SnAsPS in Pmn21 by HSE06 => computed electronic band gap 0.95 eV
SrLuCuTe3 (strontium lutetium copper telluride) in Cmcm by r2SCAN => ρ 6.72 g cm⁻³, energy above the convex hull of competing phases -10 meV atom⁻¹, cohesive energy E_c 4.16 eV per atom
LiOH in P4/nmm, compare: structure by PBE => volume per atom (PBE) 9.76 Å³/atom, ΔE_f (PBE) -1.557 eV per atom; vs measured: volume 9.08 Å³/atom (diffraction), formation enthalpy -487.2 kJ/mol, or -1.683 eV/atom (tetragonal, 298 K)
rock-salt BaTe in Fm-3m by PET-MAD-S 1.6 (machine-learned potential) => average volume per atom 43.7 Å³/atom; vs measured: volume 42.62 Å³/atom (diffraction)
PtIrGeSi in Pmn21, (100) surface, 10.8 Å film by optB86b-vdW => mean density of states in a window of roughly ±0.2 eV centred on E_F 0.371 states/eV per atom
ordered WS1.5Se0.5 in Cm, isolated sheet, 1 layer by r²SCAN+rVV10 (remark: doubtful: it includes the strain energy of another functional's geometry) => cleavage energy 0.33 J m⁻²
NaBF4 in I41/amd by PBE => computed electronic band gap 7.86 eV
ordered Sn0.5Si0.5O2 in Cmmm, (010) surface, 9.7 Å film by PBEsol => ⟨d_NN⟩ 1.846 Å, film thickness (nucleus to nucleus) 8.758 Å, minimum nearest-neighbour distance 1.721 Å
K4I3F in Pm-3m by PBEsol (remark: doubtful: the cell and its end members may not have kept one structure) => alloy formation enthalpy from the Fm-3m parent compounds KI and KF 151.9 meV atom⁻¹
Mg2PI in R-3m by PET-OMAD-S (machine-learned potential) (remark: without LO-TO splitting) => highest optical phonon frequency at Γ 303 cm^-1
Ti2CuAl in P3m1 by PET-MAD-S 1.6 (machine-learned potential) => elastic modulus C11 99.92 GPa, elastic modulus C12 108.5 GPa, elastic modulus C13 73.07 GPa, elastic modulus C33 206.5 GPa, elastic modulus C44 43.49 GPa
L10 CuAu in P4/mmm by PET-OMAD-S (machine-learned potential) => elastic modulus C44 64.80 GPa, Poisson's ratio (Hill) 0.379, polycrystalline longitudinal elastic wave velocity v_l 3.701 km s⁻¹, aggregate shear-wave velocity V_S 1.633 km s⁻¹, Debye temperature from elastic wave velocities 226.7 K
Cu3Au-type SnPt3 by r²SCAN, from the Fermi surface => mean free-carrier plasma frequency ω_pl 2.36 eV
ScIrTe (scandium iridium telluride) in F-43m by r²SCAN+rVV10 => total magnetic moment per atom 0.00 μ_B/atom
wurtzite ZnO, -1% biaxial strain in the (0001) plane by MACE-MPA-0 (machine-learned potential) => average volume per atom 12.3 Å³/atom; vs measured: unstrained ZnO (P63mc): volume 11.80 Å³/atom (diffraction)
CaNi2Si3 (calcium nickel silicide) in P4mm by r2SCAN => ρ 4.45 g cm⁻³, cohesive energy E_c 4.74 eV per atom, electronic DOS g(E_F) 0.42 per eV per atom
ErAu4 intermetallic in I4/m by PBEsol, harmonic => PBEsol highest phonon frequency ω_max 147 cm^-1, most negative phonon frequency (PBEsol, 0 if no imaginary modes) 0 cm^-1, lowest zone-centre optic phonon wavenumber calculated with PBEsol (negative when imaginary) 79 cm^-1, Au-projected mean phonon frequency from PBEsol 85 cm^-1, PBEsol rms displacement of Au along one axis at 298 K 0.087 Å, PBEsol rms displacement of Au along one axis at 0 K 0.0336 Å
HeCoF3 in I41/a by r²SCAN+U => maximum local moment m_max 3.11 μ_B, magnetic polarization J 0.00 T, energy advantage of parallel spin alignment over the best alternative arrangement -97 meV per magnetic atom
UTeO6 in R-3 by HSE06+D3 => total magnetic moment per atom 0.00 μ_B/atom
CoF3 (cobalt fluoride) in C2/c by r²SCAN+U => computed electronic band gap 2.44 eV
SrEuSe4 (strontium europium selenide) in P4/nbm by r2SCAN => maximum local moment m_max 6.82 μ_B, magnetic polarization J 0.50 T, magnitude of the spin polarization at the Fermi level 86 %, energy advantage of parallel spin alignment over the best alternative arrangement 0.0 meV per magnetic atom
LaCuBeSi2 (lanthanum copper beryllium silicide) in I-4m2 by r2SCAN => average volume per atom 16.5 Å³/atom
Ho5Ni3Be intermetallic in Imm2 by r2SCAN => ρ 8.93 g cm⁻³, energy above the convex hull of competing phases 51 meV atom⁻¹, electronic DOS g(E_F) 0.72 per eV per atom
PdNb2Se6 in C2/m by r²SCAN+rVV10 => ρ 6.21 g cm⁻³, energy above the convex hull of competing phases 9 meV atom⁻¹, cohesive energy E_c 4.60 eV per atom, electronic DOS g(E_F) 0.18 per eV per atom